Zinc has no positive first electron affinity: its atomic anion is unbound.

What is the first electron affinity of krypton? It is zero or negative, since the atom doesn't bind an extra electron.